DFT results

formula & space group & case & theory & remark & top optical phonon [cm-1] & measured \\
\hline
NaFeZr$_{2}$F$_{11}$ (sodium iron zirconium fluoride) & C2/m & - & r2SCAN+U & has imaginary modes; without LO-TO splitting & 627 & - \\
PtAl & Pmmn & - & PET-OMat-S (machine-learned potential) & without LO-TO splitting & 325 & - \\
In$_{2}$Ni$_{3}$Se$_{2}$ shandite & - & at 16 GPa & r2SCAN & without LO-TO splitting & 386 & - \\
MgCu$_{2}$Ga intermetallic & P4/mmm & +1.2% shear strain between [100] and [001] & SevenNet-l3i5 (machine-learned potential) & doubtful: it relaxed to a cell whose proportions differ from the given one's by over 8%; without LO-TO splitting & 296 & - \\
La$_{4}$Ga$_{3}$Si$_{5}$ (lanthanum gallium silicide) & Cm & - & PBEsol & without LO-TO splitting & 403 & - \\
SrSn$_{3}$O$_{4}$ (strontium tin oxide) & P$\bar{6}$2c & - & PBEsol & without LO-TO splitting & 628 & - \\
Sc2WB6 & P6/mmm & - & PBEsol & without LO-TO splitting & 875 & - \\
Nb$_{2}$IrPt$_{5}$ intermetallic & I4/mmm & -3% uniaxial strain along [100], other dimensions held & r2SCAN & without LO-TO splitting & 198 & - \\
SnZrSSe$_{3}$ & P3m1 & - & HSE06+D3 & without LO-TO splitting & 318 & - \\
CaRuNiO$_{6}$ (calcium ruthenium nickel oxide) & P312 & - & PBEsol & without LO-TO splitting & 690 & - \\
MgCd$_{2}$HgTe$_{4}$ (magnesium cadmium mercury telluride) & P$\bar{4}$2m & at 3 GPa & HSE06 & without LO-TO splitting & 274 & - \\
CdSnS$_{2}$ (cadmium tin sulfide) & P4/mmm & - & SevenNet-0 (machine-learned potential) & without LO-TO splitting & 113 & - \\
CrLaSeO$_{6}$ & P$\bar{3}$1c & - & r2SCAN+U & without LO-TO splitting & 733 & - \\
cubic perovskite MgKF$_{3}$ & - & - & PET-OMat, harmonic, on a structure that the potential relaxed and DFT didn't & without LO-TO splitting & 433 & highest zone-centre phonon 457 cm⁻¹ (at room temperature, by far-infrared reflectivity, on a single crystal) \\
LaScAl2 & Fm-3m & - & PBEsol & without LO-TO splitting & 245 & - \\
bixbyite In$_{2}$O$_{3}$ & Ia$\bar{3}$ & - & PBEsol & without LO-TO splitting & 598 & highest zone-centre phonon 636.2 cm⁻¹ (cubic bixbyite, single crystal, 10 K, Raman spectroscopy) \\
Al$_{3}$Ga$_{5}$Sb$_{4}$As$_{4}$ & Amm2 & +3% uniaxial strain along [100], other dimensions held & PBEsol & without LO-TO splitting & 327 & - \\
CaYPt2 & P4/mmm & +0.75% uniaxial strain along [001] & LDA & without LO-TO splitting & 247 & - \\
Sc$_{2}$HfP$_{2}$ (scandium hafnium phosphide) & P4/mbm & - & MACE-MPA-0 (machine-learned potential) & without LO-TO splitting & 260 & - \\
BaCaAs$_{2}$ (barium calcium arsenide) & P$\bar{6}$m2 & - & r2SCAN & without LO-TO splitting & 229 & - \\
KRbTl$_{2}$O$_{2}$ (potassium rubidium thallium oxide) & Cm & -2.4% biaxial strain in the (010) plane, other dimensions held & r2SCAN & without LO-TO splitting & 382 & - \\
LuCo intermetallic & Cmcm & - & MACE-MPA-0 (machine-learned potential) & without LO-TO splitting & 235 & - \\
alpha-GeTe & - & +2.25% shear strain between [0001] and [1-100] & PET-OMAD-S (machine-learned potential) & without LO-TO splitting & 109 & unstrained GeTe (rhombohedral ferroelectric, R3m): highest zone-centre phonon 127 cm⁻¹ (Raman scattering) \\
RbTlSiS3 & C2/m & - & r2SCAN+rVV10 & without LO-TO splitting & 574 & - \\